Simulation summary

* BeCdSSe (Pmn21), +1.6% biaxial strain parallel to (001): DFT-r2SCAN lowest optical phonon at the zone centre (negative if imaginary) 48.62 cm⁻¹, mean electronic relative permittivity 5.622, long-wavelength refractive index (mean over directions) 2.371
* GeSe/SnSb2Te4 bilayer: r2SCAN+rVV10 with HSE06 band edges electron barrier from the lower sheet into the upper 1.225 eV
* epsilon-SnAg3: isotropic Eliashberg theory in r2SCAN superconducting temperature by isotropic Eliashberg theory in r2SCAN 0.0 K [experiment: superconducting temperature = 1.36 K]
* strontium lead tin oxide (SrPbSn2O6) (R3), +0.8% [0001] uniaxial strain: DFT-r2SCAN lattice constant a 5.567 Å, lattice constant c 17.00 Å, density 6.861 g/cm³, mean distance to the nearest neighbour 2.134 Å, shortest distance from Pb to its first shell of neighbours 2.348 Å, longest distance from Pb to its first shell of neighbours 2.348 Å
* half-Heusler MgCuBi (F-43m): r2SCAN+SOC (remark: The undoped crystal's own electrons and holes change the coefficient by 10 μV/K or more up to 10²¹ per cm³ at 300 K, up to 10²¹ at 600 K and up to 10²¹ at 900 K, and the second set's often at heavier doping and lower temperature too. Those values, of which some even have their sign reversed, hang on the overlap, and on giving electrons and holes the same relaxation time. r2SCAN can close a real gap. HSE06 gives these bands no gap) undoped conductivity over relaxation time (300 K) 180 ×10¹⁸ per Ω m s, undoped conductivity over relaxation time (600 K) 180 ×10¹⁸ per Ω m s, undoped conductivity over relaxation time (900 K) 190 ×10¹⁸ per Ω m s
* D022 vanadium trialuminide: BEEF-vdW net magnetic moment 0.00 μB per atom
* La-Au-Ga-Sn compound La2Au4GaSn3 (P-4m2): DFT-r2SCAN interband ε2 (0.5 eV) 41, interband ε2 (0.75 eV) 32, interband ε2 (1 eV) 22, interband ε2 (1.25 eV) 17, interband ε2 (1.5 eV) 19, interband ε2 (2 eV) 22
* RbLiCu2(SO4)2(OH)·H2O (Cm): r2SCAN+U energy above hull 57 meV/atom, density 3.31 g/cm³
* stannite-type CZGS, holes: r2SCAN+SOC (remark: The undoped crystal's own electrons and holes change the coefficient by 10 μV/K or more up to 10¹⁹ per cm³ at 900 K, and the second set's often at heavier doping and lower temperature too. Those values hang on the gap, and on giving electrons and holes the same relaxation time. r2SCAN usually makes a gap too narrow. HSE06 gives these bands a gap of 1.64 eV) highest power factor over relaxation time (with a coefficient of at least 100 microvolt per K, 300 K) 11 ×10¹⁰ W/(m K² s)
* VBO4 (I-4), holes: HSE06+SOC Seebeck coefficient at 600 K (doping 1e+18 per cm³) 851 μV/K, Seebeck coefficient at 600 K (doping 1e+19 per cm³) 653 μV/K, Seebeck coefficient at 600 K (doping 1e+20 per cm³) 455 μV/K, Seebeck coefficient at 600 K (doping 1e+21 per cm³) 259 μV/K
* Na3Li3Zn2NiO6 (P31m): vdW-DF2 net magnetic moment 0.13 μB per atom
* Ru2CO (I41/amd): SevenNet-0 (machine-learned potential) lowest optical phonon at the zone centre (negative if imaginary) -415.0 cm⁻¹
* ZnSe, Ag migration by the interstitial mechanism, zinc-blende, charge +1: RPA+ on r2SCAN's orbitals (remark: this method missed its lab check) migration barrier (in all three dimensions) 0.33 eV
* Co6Zn3Si2Ge (Cmmm): SevenNet-0 (machine-learned potential) lowest optical phonon at the zone centre (negative if imaginary) 80.11 cm⁻¹
* ScRbC2O6 (R-3): DFT-r2SCAN lowest optical phonon at the zone centre (negative if imaginary) 85.18 cm⁻¹, mean electronic relative permittivity 2.761, long-wavelength refractive index (mean over directions) 1.662, birefringence (extraordinary less ordinary index) -0.246
* cubic cesium manganese trifluoride: r2SCAN+U bulk over shear modulus 2.02, longitudinal sound speed 4.75 km/s, transverse sound speed 2.59 km/s, mean sound speed 2.89 km/s, Debye temperature 340 K, minimum lattice thermal conductivity 0.86 W/(m K)
* Mg-In compound MgIn3 (I4/mmm), with the lattice vectors of TiIn3: DFT-PBEsol (remark: without LO-TO splitting) highest zone-center phonon frequency 231 cm⁻¹
* zinc tin selenide (Zn2SnSe4) (I-42m): r2SCAN+rVV10 isochoric specific heat at 298 K 0.294 J/(g K)
* InSn (P4/mmm), -2% uniaxial strain along [100]: DFT-PBEsol density of states within about 0.2 eV of the Fermi level 0.488 states/eV per atom, mean Fermi velocity 11.61 10⁵ m/s
* MnSr3Si2O8 (P-3m1): r2SCAN+U elastic constant (C11) 174 GPa, elastic constant (C12) 75.2 GPa, elastic constant (C13) 53.9 GPa, elastic constant (C33) 253 GPa, elastic constant (C44) 50.5 GPa, elastic constant (C14) -6.3 GPa
* Ca2BiCrO6 (Cmc21): r2SCAN+U mean Bader charge (Ca) 1.62 e, mean Bader charge (Bi) 1.91 e, mean Bader charge (Cr) 2.06 e, mean Bader charge (O) -1.20 e
* rubidium copper oxide (RbCuO2) (Cmcm): PET-OMAD-S (machine-learned potential) volume 19.2 Å³ per atom [experiment: volume = 19.50 Å³/atom (diffraction)]
* Hf-Zr-W compound HfZrW4 (F-43m): DFT-r2SCAN bulk modulus 227 GPa
* CaBa2TeO6 (Fm-3m), v_O defect, in the growth limit that most favours this defect: r2SCAN with HSE06 band edges (remark: further charges may be stable) formation energy with Fermi level at valence band top (charge +2) -2.88 eV, formation energy with Fermi level at valence band top (charge +1) -0.75 eV, formation energy with Fermi level at valence band top (charge 0) 1.61 eV
* magnesium orthosilicate (Mg2SiO4) (I-42d): DFT (LDA) (remark: doubtful: it includes the strain energy of another functional's geometry) energy relative to the Fd-3m structure 29.40 meV/atom
* P21/c GeS2(001) on P-3m1 La2O3(0001): r2SCAN+rVV10 work of separation 0.44 J/m², shortest distance across 1.86 Å, interface dipole 0.44 eV
* potassium gold tin sulfide (K2Au2SnS4) (P-1): SCAN volume 27.3 Å³ per atom [experiment: volume = 26.85 Å³/atom (diffraction)]
* Cs6O5AsBr (F-43m): r2SCAN+rVV10 shifted to the HSE06 gap refractive index at long wavelengths 1.72, electronic permittivity 2.96, refractive index at 589 nm 1.76, Abbe number 22, onset of direct absorption at 1 per μm 3.38 eV, calculated onset above band gap 0.24 eV
* barium magnesium germanide (BaMgGe) (P4/nmm): DFT-r2SCAN calculated band gap 0.00 eV
* palladium vanadium molybdenum nitride (Pd4VMo7N6) (P-6m2): DFT-r2SCAN density 9.79 g/cm³, energy above competing phases 49 meV/atom, cohesive energy 5.38 eV/atom, states at Fermi level 0.62 per eV per atom
* Hf7AgB12Bi (P3m1): DFT-r2SCAN density 11.41 g/cm³, energy above competing phases 40 meV/atom, cohesive energy 6.80 eV/atom, states at Fermi level 0.13 per eV per atom
* Co-Ir-Al compound CoIr4Al5 (P4/mmm): DFT-r2SCAN states at Fermi level with spin-orbit coupling 0.16 per eV per atom, cohesive energy with spin-orbit coupling 5.74 eV/atom